We ran r2SCAN+rVV10 on CsTaH2Cl8 (P-1) and found that its volume is 25 Å³ per atom. When NdCuSb2 (neodymium copper antimonide) (P4/nmm) is calculated with r²SCAN, the volume is 24 Å³ per atom. As measured, it has a volume of 23.15 Å³/atom (diffraction). When NaLa5Se8 (sodium lanthanum selenide) (I-4) is calculated with r2SCAN+rVV10, the volume is 26 Å³ per atom. We ran r²SCAN on Li3GaF6 (Pna21) and found that its volume is 10 Å³ per atom. In experiments on Li3GaF6 (C2/c), the volume is 10.22 Å³/atom (293 K, diffraction). When ordered TaAs0.5P0.5 (Imm2) is calculated with LAK, the volume is 17 Å³ per atom. When Ba2LaReO6 (barium lanthanum rhenium oxide) (Fm-3m) is calculated with r²SCAN, the volume is 16 Å³ per atom. When KEuPd2F8 (potassium europium palladium fluoride) (I422) is calculated with r²SCAN, the volume is 15 Å³ per atom. We ran r²SCAN on ordered CdTe0.2Se0.8 (I-4m2) and found that its volume is 30 Å³ per atom. We ran r2SCAN+rVV10 on SbS (C2/c) and found that its volume is 29 Å³ per atom. When Ca12Al8Sb15As (Pm) is calculated with r²SCAN, the volume is 29 Å³ per atom. We ran r²SCAN on CeFeGeH2 (P63/mmc) and found that its volume is 13 Å³ per atom. When the Ba-Ir-Au-Sn compound Ba2Ir3AuSn4 (P-4m2) is calculated with r²SCAN, the volume is 24 Å³ per atom. We ran r²SCAN on the Nb-Ru-Pd-Sn compound Nb2RuPdSn2 (I-42d) and found that its volume is 20 Å³ per atom. We ran r²SCAN on chalcopyrite CdSiP2 ([100] axis strained uniaxially by +1%) and found that its volume is 21 Å³ per atom. We ran HISS on ordered Ta1.5Nb2.5Au (Amm2) (at p = 8 GPa) and found that its volume is 17 Å³ per atom. When B18C5N17 (I-4) is calculated with PBEsol, the volume is 6 Å³ per atom. We ran PET-OMat-S (machine-learned potential) on NpN (neptunium nitride) (P63/mmc) and found that its volume is 15 Å³ per atom. We ran optB88-vdW on the Pd-Au-Cu compound Pd5AuCu8 (Amm2) (at p = 5 GPa) and found that its volume is 13 Å³ per atom. When Li11Nb12O36 (lithium niobium oxide) (P1) is calculated with r²SCAN, the volume is 11 Å³ per atom. When Lu2PtPd (Fm-3m) is calculated with PBEsol, the volume is 19 Å³ per atom. When Cd3O2S (Cc) is calculated with r²SCAN, the volume is 19 Å³ per atom. When the Ta-Zn-Al compound TaZnAl4 (Pmmm) is calculated with r²SCAN, the volume is 16 Å³ per atom. We ran r2SCAN+U on Lu2MoO6 (P2/c) and found that its volume is 12 Å³ per atom. When Rb3Ta2NCl10 (I4/mmm) is calculated with r2SCAN+rVV10, the volume is 28 Å³ per atom.